Compound  Space group  Case  Method  Remark  Result  expt.
Ca-Mg-Ag compound CaMg2Ag3  #123  -  r2SCAN  metallic, and in good metals electrons carry most of the heat  ratio of bulk to shear moduli (K/G) 2.60; vl 3.92 km s⁻¹; transverse sound velocity 1.98 km s⁻¹; Debye-averaged speed of sound 2.22 km s⁻¹; Debye temperature TD 242 K; minimum lattice thermal conductivity κ_min 0.59 W/m-K  -
Fr2PuO4  I4/mmm  -  r2SCAN  -  me* 3.70 m0  -
BiTeOF7  #4  -  HSE06  -  calculated Eg 4.61 eV  -
calcium zirconium oxide Ca2ZrO4  #55  neutral zirconium vacancy, Zr-rich chemical potentials  r2SCAN  -  ΔEf without atomic relaxation 17.54 eV; change in total magnetization 2 μB  -
V-Ni-Cu compound V2Ni9Cu  #123  -  r2SCAN  -  formation energy -0.14 eV/atom  -
sodium copper vanadium sulfide NaCu3VS4  #215  -  HSE06  -  calculated Eg 1.05 eV  -
(C6H8N2)(C6Br2F4)  P-1  -  r2SCAN+rVV10  -  compression modulus 14 GPa  -
Hf-Pd-Pt compound Hf2PdPt5  #55  -  r2SCAN  -  Fermi-level density of states 0.059 per eV per atom  -
K2FeP2O7  #113  -  r2SCAN+U  -  shear modulus 25.0 GPa; E-modulus 64.5 GPa; Poisson ratio (ν) 0.29; ρ 2.82 g/cc; bulk modulus of elasticity 48.0 GPa; elastic anisotropy (universal index) 0.38  -
CaLa8Co2  C2/m  -  r2SCAN  -  Ca 3d projected DOS at the Fermi level (states/eV per Ca atom) 0.50; La 5d projected DOS at the Fermi level (states/eV per La atom) 0.86; La 4f projected DOS at the Fermi level (states/eV per La atom) 0.085; Co 3d projected DOS at the Fermi level (states/eV per Co atom) 0.44  -
indium lead chloride In2PbCl6  #146  -  r2SCAN  -  direction-averaged optical dielectric constant 3.670; direction-averaged n(0) 1.916  -
cesium thallium plutonium oxide Cs2TlPu3O12  #12  -  r2SCAN shifted to the HSE06 gap  -  long-wavelength index of refraction 2.14; ε_inf 4.56; index of refraction n for 589 nm light 2.39; long-wavelength refractive-index anisotropy 0.031; birefringence at 589 nm 0.185; absorption threshold for vertical transitions at α = 1 μm⁻¹ 2.20 eV  -
La-Ir-Ga compound La2IrGa8  #123  -  r2SCAN  -  plasma frequency ωp 4.75 eV; rms band velocity at the Fermi level 7.15 ×10⁵ m/s; bulk resistivity × electron mean free path 16.3 ×10⁻¹⁶ Ω m²; lowest Drude plasma frequency 2.90 eV; maximum plasma energy ħω_p 5.45 eV; ρλ along the most favorable axis 12.6 ×10⁻¹⁶ Ω m²  -
UC10O2N2H10Cl4  #2  -  r2SCAN+rVV10  -  mh* (18° from a*) 2.6 m0; effective mass of holes at an angle of 10° to [1−11] 4.5 m0; effective mass of holes at an angle of 11° to [011] 37 m0  -
Ti-W-Au compound Ti4WAu3  #123  -  r2SCAN  -  imaginary part of the interband dielectric function at 0.5 eV 78; imaginary part of the interband dielectric function at 0.75 eV 46; imaginary part of the interband dielectric function at 1 eV 29; imaginary part of the interband dielectric function at 1.25 eV 24; imaginary part of the interband dielectric function at 1.5 eV 19; imaginary part of the interband dielectric function at 2 eV 23  -
potassium lanthanum gallium oxide KLa2GaO5  #140  -  r2SCAN  -  minimum gallium–oxygen bond distance d_min 1.85 Å; minimum lanthanum–oxygen bond distance d_min 2.36 Å; minimum potassium–oxygen bond distance d_min 2.82 Å  -
Ca2BiTaO6  P21/m  -  r2SCAN  -  conduction-band effective mass at 8° from the c axis 0.61 m0; effective electron mass at 8° to the a* axis 0.73 m0; electron effective mass along [010] 1.2 m0  -
titanium monoselenide  #187  iodine at the selenium position, 1 of 18 replaced  optB88-vdW  doubtful: it includes the strain energy of another functional's geometry  energy of substitution 2.17 eV  -
NiRhTe4  P2/m  -  r2SCAN+rVV10  -  formation energy -0.36 eV/atom  -
cubic CaS(100) deposited on cubic GaAs(100)  -  -  r2SCAN+rVV10 with HSE06 band edges  -  band offset VBM(film) − VBM(substrate) -1.95 eV; band offset CBM(film) − CBM(substrate) 0.139 eV  -
ordered CoSb0.25As0.75  #6  -  r2SCAN  -  n(As 4s) per atom summed over filled states 1.7; occupied As 4s band centre relative to EF -11.83 eV; n(As 4p) per atom summed over filled states 3.6; occupied As 4p band centre relative to EF -4.36 eV  -
RhZn6  Cmmm  -  r2SCAN  -  C44 54.4 GPa; C55 65.2 GPa; C66 79.9 GPa  -
CsSbSe2  P21/c  -  optB88-vdW  -  atomic volume 35.9 Å³ per atom  volume = 35.65 Å³/atom (diffraction)
Fm-3m RbBr(110) on P63/mmc MoTe2(0001)  -  -  r2SCAN+rVV10 with HSE06 band edges  -  band offset VBM(film) − VBM(substrate) -1.66 eV; band offset CBM(film) − CBM(substrate) 2.49 eV  -
radium platinum scandium oxide Ra2PtScO6  #225  -  r2SCAN  -  imaginary part of the interband dielectric function at 0.5 eV 2.8; imaginary part of the interband dielectric function at 0.75 eV 0.80; imaginary part of the interband dielectric function at 1 eV 1.5; imaginary part of the interband dielectric function at 1.25 eV 1.8; imaginary part of the interband dielectric function at 1.5 eV 3.6; imaginary part of the interband dielectric function at 2 eV 0.54  -
lanthanum yttrium telluride La5YTe6  #12  -  r2SCAN+rVV10  -  n(La 5d) per atom summed over filled states 2.2; n(La 4f) per atom summed over filled states 0.2; occupied La 4f band centre relative to EF -1.93 eV; n(Y 4d) per atom summed over filled states 2.1; n(Te 5s) per atom summed over filled states 1.6; occupied Te 5s band centre relative to EF -12.37 eV  -
amorphous Zn27.1Sn15.3O57.6  -  -  r2SCAN  a learned potential made the glass  εs 14.848  -
platinum telluride Pt5Te4  #14  -  r2SCAN  metallic, and in good metals electrons carry most of the heat  ratio of bulk to shear moduli (K/G) 3.04; vl 3.77 km s⁻¹; transverse sound velocity 1.80 km s⁻¹; Debye-averaged speed of sound 2.03 km s⁻¹; Debye temperature TD 216 K; minimum lattice thermal conductivity κ_min 0.53 W/m-K  -
AgAlSeS  #9  -  r2SCAN  -  electron Fröhlich coupling constant 0.482; binding energy of the electron polaron 18 meV; electron polaron mass 0.22 m0; Fröhlich α (holes) 1.04; E_bind of the hole polaron 38 meV; effective LO phonon energy ħω_LO 36 meV  -
Nb-W-V compound NbW5V2  #139  -  HSE06  -  lowest ω_opt(Γ) (< 0 if imaginary) 143.9 cm-1  -
C30H26F8N4O2  P-1  -  r2SCAN+rVV10  -  atomic volume 9.1 Å³ per atom  -
Bi2GeTe4  #166  electron carriers  HSE06 with spin–orbit coupling  -  largest ratio of power factor to scattering time at 300 K with a thermopower of at least 100 μV/K in magnitude 2.5 ×10¹⁰ W/(m K² s); largest ratio of power factor to scattering time at 600 K with a thermopower of at least 100 μV/K in magnitude 6.9 ×10¹⁰ W/(m K² s); largest ratio of power factor to scattering time at 900 K with a thermopower of at least 100 μV/K in magnitude 24 ×10¹⁰ W/(m K² s)  -